Benchmark for cubic BaF2 (Fm-3m)

### Bulk modulus
| source | value | notes |
|---|---|---|
| expt. | 57 GPa | - |
| expt. | 56.9 GPa | fluorite, ultrasonics |
| expt. | 58.12 GPa | fluorite, single crystal, 298 K, adiabatic, from single-crystal constants, ultrasonic pulse |
| revPBE+D3 | 51.3 GPa | calculated |
| PBE0 | 58 GPa | calculated |
| hybrid DFT (HSE06) | 57.5 GPa | calculated |
| AM05 | 56.6 GPa | calculated |
| HSEsol | 64.1 GPa | calculated |
| optB88-vdW | 60 GPa | calculated |
| DFT (r2SCAN) | 61 GPa | calculated |
| vdW-DF2 | 54.4 GPa | calculated |
| DFT (PBEsol) | 62.54 GPa | calculated |
| optB86b-vdW | 59.4 GPa | calculated |
| MS2 | 59.3 GPa | calculated |
| SevenNet-0 (machine-learned potential) | 62.27 GPa | calculated |
| DFT (PBE) | 53.88 GPa | calculated |
| DFT (LDA) | 71.9 GPa | calculated |

### Entropy at 300 K
| source | value | notes |
|---|---|---|
| expt. | 96.4 J/(mol K) | standard entropy, 298 K |
| PET-OMAD-S (machine-learned potential) | 98.94 J/(K mol BaF2) | calculated |
| DFT (LDA) | 91.08 J/(K mol BaF2) | calculated |
| DFT (PBEsol) | 95.43 J/(K mol BaF2) | calculated |

### Young's modulus
| source | value | notes |
|---|---|---|
| expt. | 65 GPa | cubic, polycrystal, 293 K |
| expt. | 65.6 GPa | 295 K, Hill average of single-crystal elastic constants |
| expt. | 65.4 GPa | 298 K, Hill average of single-crystal elastic constants |
| MACE-MPA-0 (machine-learned potential) | 59.63 GPa | calculated |
| DFT (LDA) | 72.17 GPa | calculated |
| DFT (r2SCAN) | 67 GPa | calculated |
| DFT (PBEsol) | 68.36 GPa | calculated |
| SCAN | 66.2 GPa | calculated |
| vdW-DF-cx | 64.8 GPa | calculated |
| rVV10 | 65 GPa | calculated |
| HSE06+D3 | 68.7 GPa | calculated |
| PBE0 | 67.4 GPa | calculated |
| PET-MAD-S 1.6 (machine-learned potential) | 73.67 GPa | calculated |
| HSEsol | 71.6 GPa | calculated |
| r2SCAN+D3 | 68 GPa | calculated |
| DFT (PBE) | 62.18 GPa | calculated |
| LAK | 67.1 GPa | calculated |

### Debye temperature
| source | value | notes |
|---|---|---|
| expt. | 283 K | cubic |
| expt. | 282 K | cubic |
| expt. | 294 K | CaF2 type, 298 K, diffraction, X-ray Debye-Waller factors |
| expt. | 280.8 K | fluorite, single crystal, 298 K, from elastic constants, from Hill average velocities, ultrasonic pulse |
| DFT (LDA) | 287.4 K | calculated |
| HISS | 288.6 K | calculated |
| WC | 283.4 K | calculated |
| DFT (PBEsol) | 282.1 K | calculated |
| PET-OMAD-S (machine-learned potential) | 262.1 K | calculated |
| DFT (PBE) | 272.7 K | calculated |
| DFT (r2SCAN) | 281.6 K | calculated |
| MACE-MPA-0 (machine-learned potential) | 266.7 K | calculated |
| hybrid DFT (HSE06) | 281.7 K | calculated |
| SevenNet-0 (machine-learned potential) | 287.1 K | calculated |
| PET-MAD-S 1.6 (machine-learned potential) | 295.6 K | calculated |

### Transverse speed of sound
| source | value | notes |
|---|---|---|
| expt. | 2.284 km/s | fluorite, 298 K, Hill average, pulse superposition |
| expt. | 2.28 km/s | fluorite, polycrystal |
| SevenNet-0 (machine-learned potential) | 2.361 km/s | calculated |
| MACE-MPA-0 (machine-learned potential) | 2.201 km/s | calculated |
| PET-MAD-S 1.6 (machine-learned potential) | 2.404 km/s | calculated |
| DFT (r2SCAN) | 2.287 km/s | calculated |
| PET-OMAD-S (machine-learned potential) | 2.108 km/s | calculated |
| HISS | 2.345 km/s | calculated |
| WC | 2.288 km/s | calculated |
| DFT (LDA) | 2.283 km/s | calculated |
| DFT (PBE) | 2.244 km/s | calculated |
| DFT (PBEsol) | 2.266 km/s | calculated |
| hybrid DFT (HSE06) | 2.295 km/s | calculated |

### TO phonon
| source | value | notes |
|---|---|---|
| expt. | 184 cm⁻¹ | fluorite, 298 K |
| expt. | 189 cm⁻¹ | infrared absorption maximum |
| expt. | 187.5 cm⁻¹ | fluorite, 298 K |
| DFT (PBE) | 164 cm⁻¹ | calculated |
| optB86b-vdW | 183 cm⁻¹ | calculated |
| PBE0 | 174 cm⁻¹ | calculated |
| DFT (r2SCAN) | 185 cm⁻¹ | calculated |
| MS2 | 175 cm⁻¹ | calculated |
| rev-vdW-DF2 | 181 cm⁻¹ | calculated |
| DFT (LDA) | 200 cm⁻¹ | calculated |
| revPBE | 146 cm⁻¹ | calculated |
| hybrid DFT (HSE06) | 172 cm⁻¹ | calculated |
| rVV10 | 189 cm⁻¹ | calculated |
| vdW-DF2 | 178 cm⁻¹ | calculated |
| vdW-DF-cx | 181 cm⁻¹ | calculated |
| revTPSS | 174 cm⁻¹ | calculated |
| DFT (PBEsol) | 180 cm⁻¹ | calculated |

### C44
| source | value | notes |
|---|---|---|
| expt. | 24.9 GPa | fluorite, single crystal |
| expt. | 25.3 GPa | 293 K |
| revPBE | 20.4 GPa | calculated |
| optB86b-vdW | 24.5 GPa | calculated |
| DFT (PBE) | 23.23 GPa | calculated |
| PBE+D3 | 23.9 GPa | calculated |
| DFT (PBEsol) | 26.2 GPa | calculated |
| RPBE | 19.5 GPa | calculated |
| DFT (LDA) | 28.61 GPa | calculated |
| hybrid DFT (HSE06) | 25.3 GPa | calculated |
| DFT (r2SCAN) | 26.2 GPa | calculated |
| PET-MAD-S 1.6 (machine-learned potential) | 30.25 GPa | calculated |
| PBE0 | 25.6 GPa | calculated |
| HSEsol | 27.8 GPa | calculated |
| B3LYP | 24.7 GPa | calculated |
| revTPSS | 25 GPa | calculated |

### Lattice constant a
| source | value | notes |
|---|---|---|
| expt. | 6.196 Å | cubic |
| expt. | 6.2 Å | 298 K |
| DFT (r2SCAN) | 6.187 Å | calculated |
| DFT (PBE) | 6.272 Å | calculated |
| DFT (PBEsol) | 6.164 Å | calculated |
| hybrid DFT (HSE06) | 6.207 Å | calculated |
| vdW-DF-cx | 6.171 Å | calculated |
| BEEF-vdW | 6.312 Å | calculated |
| vdW-DF3-opt2 | 6.175 Å | calculated |
| rev-vdW-DF2 | 6.192 Å | calculated |
| r2SCANh | 6.187 Å | calculated |
| r2SCAN+rVV10 | 6.163 Å | calculated |
| SCAN | 6.179 Å | calculated |
| DFT (LDA) | 6.045 Å | calculated |
| revTPSS | 6.207 Å | calculated |
| PBE0 | 6.205 Å | calculated |

### Volume
| source | value | notes |
|---|---|---|
| expt. | 19.86 Å³/atom | diffraction |
| SevenNet-0 (machine-learned potential) | 20.58 Å³/atom | calculated |
| PBE0 | 19.9 Å³/atom | calculated |
| DFT (PBEsol) | 19.27 Å³/atom | calculated |
| RPBE | 21.42 Å³/atom | calculated |
| BEEF-vdW | 20.96 Å³/atom | calculated |
| the RPA on the volume (on PBE's orbitals) | 19.83 Å³/atom | calculated |
| PBEsol+D3 | 19.22 Å³/atom | calculated |
| PET-MAD (a learned potential that was trained on r2SCAN), at its own relaxed structure and not DFT's | 19.77 Å³/atom | calculated |
| DFT (PBE) | 20.53 Å³/atom | calculated |
| DFT (r2SCAN) | 19.81 Å³/atom | calculated |
| WC | 19.44 Å³/atom | calculated |
| DFT (LDA) | 18.49 Å³/atom | calculated |
| rev-vdW-DF2 | 19.79 Å³/atom | calculated |
| hybrid DFT (HSE06) | 19.93 Å³/atom | calculated |

### C11
| source | value | notes |
|---|---|---|
| expt. | 92 GPa | single crystal, 298 K |
| expt. | 89.15 GPa | fluorite, single crystal, 300 K, ultrasonic |
| expt. | 90 GPa | 300 K |
| rev-vdW-DF2 | 91.1 GPa | calculated |
| DFT (r2SCAN) | 94.1 GPa | calculated |
| SevenNet-0 (machine-learned potential) | 97.13 GPa | calculated |
| DFT (PBEsol) | 96.64 GPa | calculated |
| MS2 | 92.5 GPa | calculated |
| AM05 | 91.1 GPa | calculated |
| rVV10 | 93.1 GPa | calculated |
| PBE0 | 92.9 GPa | calculated |
| r2SCAN+rVV10 | 96.7 GPa | calculated |
| vdW-DF-cx | 91.6 GPa | calculated |
| optB86b-vdW | 91.8 GPa | calculated |
| DFT (PBE) | 86.69 GPa | calculated |
| DFT (LDA) | 106 GPa | calculated |
| hybrid DFT (HSE06) | 92.4 GPa | calculated |